Computed values

r2SCAN gives Mg$_{2}$HfZr$_{9}$ [P4/mmm, #123] a volume-normalized absorption cross section of a small nanosphere in water (400–700 nm) of 15 μm²/μm³ and a volume-normalized absorption cross section of a small nanosphere in water (700–1350 nm) of 4.0 μm²/μm³. r2SCAN+rVV10 with HSE06 band edges gives an I monovacancy in rhombohedral bismuth triiodide (in equilibrium with the host's decomposition products) (remark: further charges may be stable) a formation energy at the VBM for charge state +1 of -0.53 eV, a formation energy at the VBM for charge state 0 of 1.26 eV and a formation energy at the VBM for charge state -1 of 2.83 eV. r2SCAN predicts that Ni5GaAl2 [Cmmm] has a NN Ni–Ga separation of 2.38 Å, a NN Ni–Al separation of 2.44 Å and a shortest Ni–Ni distance of 2.49 Å. r2SCAN gives amorphous Co66B34 (remark: a learned potential made the glass) an isochoric specific heat capacity from harmonic phonons at 100 K of 0.214 J/g·K, an isochoric specific heat capacity from harmonic phonons at 150 K of 0.321 J/g·K, an isochoric specific heat capacity from harmonic phonons at 200 K of 0.393 J/g·K, an isochoric specific heat capacity from harmonic phonons at 250 K of 0.442 J/g·K, an isochoric specific heat capacity from harmonic phonons at 300 K of 0.475 J/g·K and an isochoric specific heat capacity from harmonic phonons at 400 K of 0.517 J/g·K. r2SCAN+rVV10 predicts that C$_{6}$H$_{12}$MnN$_{8}$O$_{4}$ [P$\bar{1}$, #2] has an E_above_hull of 356 meV atom⁻¹, a cohesive energy per atom of 4.34 eV atom⁻¹ and a calculated density of 1.77 g/cm^3. r2SCAN+rVV10 shifted to the HSE06 gap gives Sr$_{5}$InSe$_{6}$ [C2/m, #12] a theoretical absorption onset energy minus bandgap of 0.06 eV, a photon energy hν at the 10 per micron onset of direct absorption of 0.69 eV, a direct contribution to the absorption coefficient at 589 nm of 4.0 per μm and an ideal PCE at 0.5 μm absorber thickness (direct transitions only) of 7.0 %. r2SCAN+rVV10 predicts that Cs$_{3}$Li$_{2}$PuBr$_{9}$ [P$\bar{3}$m1, #164] has a magnitude of m$_{s}$(Pu) with SOC of 3.81 Bohr magnetons. r2SCAN+rVV10 gives the Fm$\bar{3}$m TbAs(100)/I4/mmm Bi$_{2}$O$_{2}$Te(112) interface a shortest nearest-neighbour distance across the interface of 2.37 Å. r2SCAN+rVV10 gives the P2$_{1}$/m Ta$_{2}$Se$_{3}$(10$\bar{1}$)/Ia$\bar{3}$ Lu$_{2}$O$_{3}$(100) interface a shortest nearest-neighbour distance across the interface of 1.96 Å and an interfacial dipole of 0.66 eV. r2SCAN gives Li$_{2}$Sm$_{2}$Ge$_{3}$(010) surface [Cmcm, #63] (terminated by a half-occupied layer of Sm over 2 Li and, on the other side, terminated by a half-occupied layer of Sm over 2 Ge) a mean surface energy γ of 1.13 J/m2 and a directionally averaged mean tensile surface stress f of 0.8 N/m. r2SCAN predicts that Zr$_{6}$NbAu$_{5}$ [Cmmm, #65] has a Nb-site V$_{zz}$ of -0.83 ×10²¹ V/m², an asymmetry parameter of the electric field gradient at Nb of 0.15, a magnitude of the Nb quadrupole coupling constant of 6.42 MHz and a highest zero-field quadrupole resonance frequency of the Nb nuclei of 1.07 MHz. r2SCAN predicts that Tl$_{3}$HgBr$_{5}$(111) surface [I4/mcm, #140] has a valence band maximum below the vacuum level of 6.12 eV. r2SCAN+rVV10, for the best-conducting or the mean polarisation gives Ba$_{2}$SnSbO$_{6}$ [Fm$\bar{3}$m, #225] a threshold energy for interband transitions to give ε″ = 1 (most conductive or averaged polarisation) of 0.64 eV and a first plasmon energy E$_{p}$ (best-conducting or mean polarisation) of 1.88 eV. r2SCAN gives BaCa$_{2}$MgPt [P4/mmm, #123] a width of the hyperbolic frequency range of 0.00 eV and a mean interband ε″ (800–2500 nm) of 21. r2SCAN+rVV10 with HSE06 band edges predicts that F-43m InAs(110) on P3121 Te(10-10) has a valence band offset of InAs with respect to Te of -0.506 eV and a conduction band offset of InAs with respect to Te of -0.627 eV. r2SCAN+U+rVV10 predicts that V$_{3}$As$_{2}$O$_{9}$ [P4bm, #100] (T = 600 K) has a lattice thermal conductivity κ$_{L}$ in the a direction of 4.4 W/(m K), a lattice thermal conductivity along the b axis of 4.4 W/(m K) and a lattice thermal conductivity κ$_{l}$ in the c direction of 2.2 W/(m K). r2SCAN predicts that Ti$_{8}$MoSi$_{2}$ [C2/m, #12] has a 3d-projected electron count per Ti site in the occupied bands of 2.9, a centroid of the occupied Ti 3d PDOS (E$_{F}$ = 0) of -1.40 eV, a 4d-projected electron count per Mo site in the occupied bands of 5.6, a centroid of the occupied Mo 4d PDOS (E$_{F}$ = 0) of -1.85 eV, a 3p-projected electron count per Si site in the occupied bands of 3.3 and a centroid of the occupied Si 3p PDOS (E$_{F}$ = 0) of -3.05 eV. r2SCAN predicts that Bi$_{2}$CdO$_{2}$Se$_{2}$ [P4$_{2}$/nmc, #137] has a 2p-projected electron count per O site in the occupied bands of 4.9, an O 2p-band center vs. VBM (occupied states) of -3.79 eV, a 4p-projected electron count per Se site in the occupied bands of 5.0 and a Se 4p-band center vs. VBM (occupied states) of -1.70 eV. PET-OMat-S+D3(BJ) (machine-learned potential) predicts that GeBiTe$_{3}$ [R$\bar{3}$, #148] ([1$\bar{1}$00] axis strained by +4.5%, remaining dimensions unchanged) has a lowest ω$_{opt}$(Γ) (< 0 if imaginary) of 24.73 cm⁻¹. HSE06 predicts that Sn$_{2}$Nb$_{2}$O$_{7}$(010) surface [C2/m, #12] (terminated by Sn over 2 O, from the bulk band edges) has a surface EA of 3.04 eV. r2SCAN predicts that NaLi$_{3}$Si$_{6}$ [Pnma, #62] has an E_above_hull of 0.0 meV atom⁻¹, a cohesive energy per atom of 3.53 eV atom⁻¹ and a calculated density of 2.02 g/cm^3. r2SCAN+U gives LaCo$_{2}$F$_{7}$ [P2$_{1}$2$_{1}$2$_{1}$, #19] a theoretical minimum direct energy gap of 3.92 eV. r2SCAN predicts that HfRh$_{6}$SiP$_{3}$ [P$\bar{6}$, #174] has a 3p-projected electron count per P site in the occupied bands of 3.4 and a centroid of the occupied P 3p PDOS (E$_{F}$ = 0) of -5.46 eV. SCAN gives Ta$_{2}$Zn [Fmmm, #69] (+1% uniaxial strain parallel to [010]) an average DOS within approximately ±0.2 eV of the Fermi level of 0.715 states/eV per atom and a Fermi-surface average of v$_{F}$ of 4.750 10⁵ m/s. r2SCAN+rVV10 gives GeO2 [Pnma] a volume per atom of 10.0 Å3/atom. When GeO2 (P42/mnm) is measured, the volume is 9.22 Å³/atom (diffraction). r2SCAN predicts that the 121Sb Mössbauer spectrum of Zr2Sb [P-62m] has an average Mössbauer isomer shift (IS) referenced to InSb of 2.29 mm/s. r2SCAN+rVV10 gives Y2BiGaS6 [P21/m] an average electron effective mass of 0.73 m0. r2SCAN gives ZrIrPdGa [I$\bar{4}$m2, #119] a L* value of 79, a CIELAB a* (+ red, − green) of -1, a b* of 2 and a CIELAB chroma of 2. r2SCAN gives Ti6PdSb2 [P-62m] a bulk modulus B of 130 GPa. r2SCAN gives LaY3Co [C2/m] an elastic stiffness C11 of 63.3 GPa, an elastic stiffness C12 of 39.4 GPa, an elastic stiffness C13 of 28.1 GPa, an elastic stiffness C22 of 65.8 GPa, an elastic stiffness C23 of 25.3 GPa and an elastic stiffness C33 of 71.2 GPa. r2SCAN gives Sc$_{4}$GeAsSe$_{2}$ [P2/m, #10] an As-site V$_{zz}$ of 0.39 ×10²¹ V/m², an asymmetry parameter of the electric field gradient at As of 0.45, a magnitude of the As quadrupole coupling constant of 2.91 MHz and a highest zero-field quadrupole resonance frequency of the As nuclei of 1.50 MHz. r2SCAN predicts that Hf$_{6}$AlSn$_{2}$ [P$\bar{6}$2m, #189] has an Al-site V$_{zz}$ of -1.76 ×10²¹ V/m², an asymmetry parameter of the electric field gradient at Al of 0.00, a magnitude of the Al quadrupole coupling constant of 6.25 MHz, a highest zero-field quadrupole resonance frequency of the Al nuclei of 1.87 MHz, a Sn-site V$_{zz}$ of 9.87 ×10²¹ V/m² and an asymmetry parameter of the electric field gradient at Sn of 0.00.